DFT results

F₆MgSrZn in P312, #149, ε_biax = -1% in the (0001) plane by DFT (r2SCAN) -> volume 13.8 Å^3/atom
CrKNO₉U in P2₁/c, #14 by hybrid DFT (HSE06) -> calculated minimum vertical gap between the valence and conduction bands 3.96 eV, calculated band gap including spin-orbit coupling 3.80 eV, calculated E_g^dir (with SOC) 3.82 eV
NiRh2Pt5 in Fmmm by hybrid DFT (HSE06) -> calculated band gap 0.00 eV
Cu₈MgSc₃ in P3m1, #156 by DFT (r2SCAN) -> intensity reflection coefficient at 450 nm 54 %, intensity reflection coefficient at 550 nm 56 %, intensity reflection coefficient at 633 nm 64 %, intensity reflection coefficient at 650 nm 64 %
barium manganese arsenide in I4/mmm, #139 by DFT (r2SCAN) -> d_NN(Mn–As) 2.55 Å, d_NN(Ba–As) 3.50 Å
O₁₄P₄V₃ in P2₁/c, #14 by hybrid DFT (HSE06) -> calculated band gap 0.56 eV
Cu₃GaLa₂Zn₄ in P-4m2, #115 by DFT (r2SCAN) -> ΔE_f -0.31 eV per atom
AlGa₂Zn₉ in P4/mmm, #123 by DFT (r2SCAN) -> optical absorption per unit volume of a small spherical particle in water between 400 and 700 nm 5.9 μm²/μm³, optical absorption per unit volume of a small spherical particle in water between 700 and 1350 nm 0.38 μm²/μm³
Zr2Fe3Ir in R-3m by DFT (r2SCAN) -> calculated band gap including spin-orbit coupling 0.00 eV
Ba2Ti11O24 in P1 by DFT (r2SCAN) -> band center of the strongest IR absorption 237 cm^-1, integrated molar absorption coefficient of the strongest IR band 4239 km/mol, total IR intensity 63863 km/mol, highest polar longitudinal optical phonon frequency 877 cm^-1
CaNiGe2 in Cmcm, (131) surface, no spin by DFT (r2SCAN) -> surface energy per unit area 0.97 J/m^2
C₁₀H₁₀N₁₂O₂Zn in P2₁/c, #14 by r²SCAN+rVV10 -> V_zz(Zn) 1.68 ×10²¹ V/m², asymmetry parameter η of the Zn EFG tensor 0.27, Zn NQCC (absolute value) 4.95 MHz, highest-frequency Zn NQR line 1.46 MHz, V_zz(O) -12.3 ×10²¹ V/m², asymmetry parameter η of the O EFG tensor 0.75
AgNiPt₂ in R3m, #160 by DFT (r2SCAN) -> free-carrier plasma frequency 6.89 eV, rms electron group velocity at E_F 6.13 ×10⁵ m/s, ρλ 7.71 ×10⁻¹⁶ Ω m², plasma frequency along the direction where it is lowest 5.23 eV, largest principal value of ω_p 7.59 eV, resistivity scaling figure of merit ρλ for the best axis 6.49 ×10⁻¹⁶ Ω m²
cobalt dioxide in Pbcn, #60 by hybrid DFT (HSE06) -> magnitude of the largest O magnetic moment within atomic spheres 0.40 μB, magnitude of the largest Co magnetic moment within atomic spheres 0.16 μB
F₆Hg₂TlU in Fm-3m, #225 by r²SCAN+U shifted to the HSE06 gap -> direct-transition absorption onset at α = 10 × 10⁴ cm⁻¹ 4.89 eV, 589 nm absorption coefficient due to k-conserving transitions 0.00 per μm, ideal solar conversion efficiency of a 0.5 micron thick PV cell without phonon-assisted absorption 4.7 %
Ca₂O₁₀Si₂SnTi in P-1, #2 by hybrid DFT (HSE06) -> calculated minimum vertical gap between the valence and conduction bands 5.12 eV, calculated band gap including spin-orbit coupling 5.11 eV, crystallographic density D_x 4.04 g/cc, formation energy with respect to competing phases 3 meV per atom
LiPb₂Se₄Y in P2/m, #10 by r²SCAN+rVV10 -> energy offset between the first and second valence bands 0.96 eV
spinel Cr₂Se₄Zn by HSEsol -> net spin moment 0.86 Bohr magnetons per atom; vs observed: saturation moment per atom 0.82 μB (spinel, in a saturating field, 5 K, magnetometry)
As₂Ga₃Sb in I-4m2, #119 by hybrid DFT (HSE06) -> calculated E_g (direct) 0.904 eV
V2IrN in R-3m by DFT (r2SCAN) -> 3d-projected local density of states at the Fermi level per eV per vanadium atom 0.70, 5d-projected local density of states at the Fermi level per eV per iridium atom 0.52, 2p-projected local density of states at the Fermi level per eV per nitrogen atom 0.043
Mg2ZnGa5 in Pbam by DFT (r2SCAN) -> shear modulus G 18.8 GPa, E 51.1 GPa, Poisson's ratio (μ) 0.36, crystallographic density D_x 5.55 g/cc, hydrostatic bulk modulus 60.6 GPa, elastic anisotropy (universal index) 0.41
Se₃SrY₂ in Immm, #71 by r²SCAN+rVV10 -> L* 54, CIE a* 31, CIELAB b* 38, chroma C* 50
RbNa2H3 in Immm by r²SCAN+D3(BJ) -> m_h* (harmonic average over directions) 1.720 m₀
Ga₆LaPt in P4/mmm, #123 by DFT (r2SCAN) -> wavelength of the reflectance dip 670 nm, dip reflectance 54 %